| crystal | symmetry | case | method | remark | result | observed |
|---|---|---|---|---|---|---|
| monoclinic MnNiS₄ | C2/m | 300 K | r²SCAN+rVV10 | - | median group velocity vg of the heat carriers in the most thermally resistive direction 0.89 km/s; median relaxation time of heat-carrying phonons along the lowest-κ direction 37 ps | - |
| Zn8TeSe7 | F-43m | at 600 K | r²SCAN | - | median free path ℓ of the phonons that carry heat 73 nm; median heat-carrier speed 2.1 km/s; median lifetime of heat-carrying phonons 27 ps | - |
| mullite-type Bi2Al4O9 | - | Al on Bi's site, in the growth that favours it most | r²SCAN with HSE06 band edges | further charges may be stable | formation energy with the Fermi level at midgap 1.63 eV | - |
| wurtzite cadmium telluride | P6₃mc | Cd-on-Te antisite defect (Cd_Te) | r²SCAN+rVV10 with HSE06 band edges | - | PL FWHM (300 K, hole capture, initial charge +1) 0.34 eV | - |
| tetragonal Pd₁₄NbTi | P4/mmm | - | r²SCAN | - | calculated energy band gap 0.0 eV | - |
| monoclinic BiZnBa₂P | P2₁/m | - | r²SCAN+rVV10 shifted to the HSE06 gap | - | calculated optical absorption onset relative to Eg 0.36 eV; direct absorption onset at α = 10 μm⁻¹ 1.66 eV; optical absorption coefficient for vertical transitions at a wavelength of 589 nm 36 per μm; photovoltaic efficiency limit of a 0.5 μm film from direct optical transitions 20.2 % | - |
| AuSn (101̄1) (P6₃/mmc)/RuSi (100) (P2₁3) | - | - | r²SCAN+rVV10 | - | shortest film–substrate distance 2.54 Å | - |
| chalcostibite copper antimony disulfide | - | -1.6% [010] uniaxial strain | r²SCAN | without LO-TO splitting | top zone-centre optical mode 345 cm⁻¹ | CuSbS2 (chalcostibite, Pnma): highest zone-centre phonon 335 cm⁻¹ (film, Raman) |
| tetragonal Zn₃NiTi₁₂ | P4/mmm | - | r²SCAN | - | average volume of titanium atoms by Bader partitioning 13.9 Å³; average volume of nickel atoms by Bader partitioning 21.5 Å³; average volume of zinc atoms by Bader partitioning 21.6 Å³ | - |
| orthorhombic Cu₃Ba₂Ge₅ | Ibam | - | r²SCAN | - | incompressibility 68 GPa | - |
| tetragonal barium trisulfide | P4̄2₁m | - | r²SCAN+rVV10 | - | in-plane electron effective mass m*ab 0.58 m_e; electron effective mass along c 2.6 m_e | - |
| Ta₂Se (001) (P4/nmm)/SiC (110) (F4̄3m) | - | - | r²SCAN+rVV10 | this method failed a lab check: work of separation | work of separation W_sep 0.50 J m-2 | - |
| cubic Y₄GeAs₃ | Pm3̄m | - | r²SCAN | - | shear modulus 47.3 GPa; elastic modulus 118 GPa; transverse contraction ratio 0.25; crystal density 5.46 g/cm3; bulk modulus (K) 78.8 GPa; elastic anisotropy index Aᵁ 0.82 | - |
| monoclinic TlMoOCl₄ | C2 | - | r²SCAN | - | harmonic mean of the directional hole effective masses 1.098 m_e; maximum site-projected spin moment 0.467 μB | - |
| tetragonal Pd₇Co | I4/mmm | - | GGA-PBEsol | - | resistivity ρ at 300 K 6 micro-ohm cm | - |
| FeCu2Zn | P4mm | - | r²SCAN | - | Js 0.65 T; Fermi-level spin polarization -22 % | - |